- MAX-phase Nb$_2$GaC: CHGNet 0.3.0 (machine-learned potential) V/N 14.7 Å³ per atom
- TiWAlC (P$\bar{3}$m1): PBEsol V/N 13.2 Å³ per atom
- WRu (Pm$\bar{3}$m): PBEsol V/N 14.8 Å³ per atom
- In$_4$AlN$_3$As$_2$ (Cm), -2% uniaxial deformation along [010]: PET-OMat-S (machine-learned potential) V/N 19.0 Å³ per atom
- FeVSe4 (P21/m): r2SCAN+rVV10 V/N 20.4 Å³ per atom
- TaNbAsN (Pc): HISS V/N 16.0 Å³ per atom
- Ag2CdGeCl6 (R3): r2SCAN+rVV10 V/N 23.8 Å³ per atom
- L10 VIr (P4/mmm): PBEsol V/N 13.5 Å³ per atom [lab value: volume 13.79 Å³/atom (diffraction)]
- Sr$_2$Ni$_2$Cu (R$\bar{3}$m): r2SCAN+rVV10 V/N 25.8 Å³ per atom
- Mg$_6$SeS$_2$Te$_3$ (P31m), biaxially strained by +1% in the (0001) plane: MACE-MPA-0+D3(BJ) (machine-learned potential) V/N 28.4 Å³ per atom
- Sc$_4$IrNi$_2$Zn (R$\bar{3}$m): MACE-MPA-0 (machine-learned potential) V/N 16.9 Å³ per atom
- FeRuSi$_2$ (P4/mmm): PBEsol V/N 11.4 Å³ per atom
- Ta$_2$MoWC$_2$ (P3m1): rSCAN V/N 13.1 Å³ per atom
- GaNbO4 (C2/m), +0.75% biaxial strain in the (001) plane: r2SCAN V/N 12.6 Å³ per atom [lab value: unstrained GaNbO4 (C2): volume 12.59 Å³/atom (diffraction)]
- Ca$_3$Cu$_2$Ga$_7$ (R$\bar{3}$m): r2SCAN V/N 18.4 Å³ per atom
- C2H5N9O (P21/c): r2SCAN+rVV10 V/N 9.3 Å³ per atom [lab value: volume 9.88 Å³/atom (200 K, diffraction)]
- TiCu5 (F-43m), +0.5% uniaxial strain along [110]: PBEsol V/N 12.4 Å³ per atom
- Mg$_4$AgAu$_3$ (R$\bar{3}$m): r2SCAN V/N 17.6 Å³ per atom
- FeN (F$\bar{4}$3m): r2SCAN+rVV10 V/N 10.8 Å³ per atom [lab value: volume 9.99 Å³/atom (diffraction)]
- BeZnCd$_4$S$_6$ (Cm): HSE12s+SOC V/N 22.1 Å³ per atom
- B$_2$Ru$_2$Tb (I4/mmm), -0.5% uniaxial strain along [110]: PET-OMat-S (machine-learned potential) V/N 14.8 Å³ per atom
- Pd$_{15}$CuZn$_4$ (P4/mmm): r2SCAN V/N 14.4 Å³ per atom
- trigonal Mo2 S1 Se1 Te2 (P3m1, No. 156): rev-vdW-DF2 V/N 22.0 Å³ per atom
- Hf$_2$TiO$_6$ (P4$_2$/mnm): r2SCAN V/N 11.8 Å³ per atom
- scheelite-type SrMoO4 (I41/a): LDA V/N 13.7 Å³ per atom [lab value: volume 14.71 Å³/atom (diffraction)]
- SnGe (P6$_3$mc), -0.5% uniaxial deformation along [0001]: mBEEF V/N 28.9 Å³ per atom
- Pb$_5$Bi$_2$Se$_2$S$_6$ (P$\bar{3}$m1): r2SCAN+rVV10 V/N 26.8 Å³ per atom
- Co$_{14}$NiPd (Amm2): r2SCAN V/N 10.9 Å³ per atom
- Ti$_4$Nb$_2$Mn$_6$Ge (R$\bar{3}$m): r2SCAN V/N 14.8 Å³ per atom
- HgCd$_3$S$_2$Te$_2$ (P3m1): PBEsol V/N 29.3 Å³ per atom
- Ti$_2$CuAl$_2$ (R3m), -2% uniaxial deformation along [0001]: PBEsol V/N 15.3 Å³ per atom
- Sc4AsSe3 (Cmmm): HSE06 V/N 20.3 Å³ per atom